First-principles data

Crystal & Space group & Method & Remark & Log moment slope with log volume & Hydrostatic bulk modulus [GPa] & experiment \\
\hline
MnPd3Al2 & P4/mmm, tetragonal & r²SCAN & - & 0.40 & 152 & - \\
Cr4SnGeC2 & P-6m2, hexagonal & r²SCAN & - & 1.24 & 128 & - \\
SrCa5Mg2 & Immm & r²SCAN & - & 1.83 & 18.1 & - \\
La2MnZn3Ge4 & P-4m2, tetragonal & r²SCAN & - & 0.52 & 76.6 & - \\
Fe2CoAl & P4mm & r²SCAN & - & 0.74 & 165 & - \\
V3Mn4Al & Pmmm, orthorhombic & r²SCAN & - & 1.38 & 98.7 & - \\
Gd2CI & P6_3/mmc, hexagonal & r²SCAN & - & 0.08 & 66.9 & - \\
Ti2MnCoPt2Ga2 & P-4m2, tetragonal & r²SCAN & - & 0.84 & 159 & - \\
CrO(SO4) & Pnma, orthorhombic & r²SCAN+U & - & 0.26 & 66.1 & - \\
CsW2O6 & I41/amd & r²SCAN+U & - & 0.58 & 140 & - \\
Sc4MgO & C2/c, monoclinic & r²SCAN & - & -0.25 & 66.3 & - \\
LaAg2F8 & I422, tetragonal & r²SCAN & - & 0.02 & 33.8 & - \\
MgMnSnS4 & Imma, orthorhombic & r²SCAN & - & 0.20 & 66.7 & - \\
Sr8Ga2Ge & C2/m, monoclinic & r²SCAN & - & 0.58 & 18.9 & - \\
TiCo2Ir & P4/mmm, tetragonal & r²SCAN & - & 1.17 & 212 & - \\
LaYGaGe & Amm2 & r²SCAN & - & 2.33 & 67.3 & - \\
L12 FeNi3 & - & r²SCAN & - & 0.51 & 210 & - \\
RuBr3 & P6_3/mcm, hexagonal & r²SCAN+rVV10 & - & 1.18 & 17.9 & RuBr3 (alpha, rhombohedral honeycomb layered, R-3): bulk modulus 19.8 GPa (300 K, high-pressure synchrotron powder XRD) \\
Sm3Co2Ge4 & C2/m, monoclinic & r²SCAN & 4f moments left out & 1.82 & 91.3 & - \\
Zr2WMn3 & R-3m & r²SCAN & - & 2.46 & 136 & - \\
CsMnBi & P4/nmm, tetragonal & r²SCAN+rVV10 & - & 0.12 & 20.1 & - \\
NiRh6Ga & C2/m & r²SCAN & - & 2.60 & 247 & - \\
Ta2CrFe & Fm-3m & r²SCAN & - & 8.88 & 230 & - \\
Y12Ni6Ge & Im-3, cubic & r²SCAN & - & 6.71 & 60.1 & - \\